{"compound": "fluorite CdF2", "space_group": "Fm-3m", "method": "PET-OMAD-S (machine-learned potential)", "κl,avg (300 K) [W/(m K)]": 3.474, "average lattice thermal conductivity of the isotopically pure crystal at room temperature [W/(m K)]": 3.482, "observed": "thermal conductivity 4.4 W/(m K) (300 K, steady-state longitudinal heat flow)"}
{"compound": "LiAlS2", "space_group": "I-42d", "system": "gap: HSE06, wavelength: 589, thickness: 500", "method": "r2SCAN+rVV10 with independent particles and HSE06's gap, at long wavelengths", "independent-particle refractive index in the long-wavelength limit": 2.04, "independent-particle birefringence Δn in the long-wavelength limit": 0.008}
{"compound": "FeRuAl2", "space_group": "I4/mmm", "method": "DFT (r2SCAN)", "formation energy from the elements [eV per atom]": -0.47}
{"compound": "KMnS2", "space_group": "I-42d", "method": "DFT (r2SCAN)", "ρ_calc [g cm⁻³]": 2.75, "ΔE vs. competing phases [meV/atom]": 76, "cohesive energy Ec [eV per atom]": 3.60}
{"compound": "CaZnO2", "space_group": "I41/amd", "method": "DFT (r2SCAN)", "theoretical electronic band gap [eV]": 3.01}
{"compound": "GeHMe(CF)(OMe), 250 °C", "method": "B3LYP-D3(BJ) saddle energies with OrbMol vibrations in transition-state theory", "log10 of the oxide selectivity": 2.61}
{"compound": "NaCoMn2O6", "space_group": "Cm", "method": "r2SCAN+U", "largest atom-resolved magnetic moment [μB]": 2.66, "Js [T]": 0.59, "min(E_non-FM) − EFM [meV per magnetic atom]": 0.0}
{"compound": "W2Se3S", "space_group": "P-6m2", "method": "DFT (r2SCAN)", "lightest principal electron mass [mₑ]": 0.57, "effective electron mass mn* in the direction of largest mass [mₑ]": 13.56, "electron density-of-states effective mass [mₑ]": 2.59, "energy separation to the next conduction band at the CBM [eV]": 0.42, "minimum CB to CB+1 separation ΔE_min around the CBM [eV]": 0.33, "smallest principal effective mass of holes [mₑ]": 0.51}
{"compound": "Rb2MnMoBr6", "space_group": "P2/c", "method": "r2SCAN+U+rVV10", "magnetic moment [μB per atom]": 0.00}
{"compound": "SiClF2", "space_group": "P-1", "method": "an independent-particle absorption spectrum (r2SCAN+rVV10, shifted to HSE06's gap)", "birefringence at 589 nm": 0.243, "refractive index n (λ = 589 nm)": 1.71, "theoretical absorption onset relative to the band gap [eV]": 0.20}
{"compound": "rocksalt MgSe", "space_group": "Fm-3m", "system": "strained +1.8% in shear between [110] and [001]", "method": "DFT (LDA)", "theoretical Eg (direct) [eV]": 2.527, "observed": "unstrained MgSe (zincblende, F-43m): band gap 4.0 eV"}
{"compound": "ZrCd2Tl(111) slab", "space_group": "P4/mmm", "method": "DFT (r2SCAN)", "E_vac − EF [eV]": 4.13}
{"compound": "Mo", "system": "strained +1.5% in shear between [110] and [001]", "method": "DFT-PBEsol", "resistivity ρ at 300 K [μΩ-cm]": 5.3, "observed": "unstrained Mo (bcc, Im-3m): resistivity 5 μΩ cm (298 K)"}
{"compound": "Zr2PCl2", "space_group": "R-3m", "method": "r2SCAN+rVV10", "volume [Å³/atom]": 20.7}
{"compound": "GdPdAs", "space_group": "Pnma", "method": "DFT (r2SCAN)", "formation energy from the elements [eV per atom]": -1.26}
{"compound": "stannite Cu2CoSnS4", "method": "DFT (r2SCAN)", "volume [Å³/atom]": 19.4, "observed": "volume 19.63 Å³/atom (diffraction)"}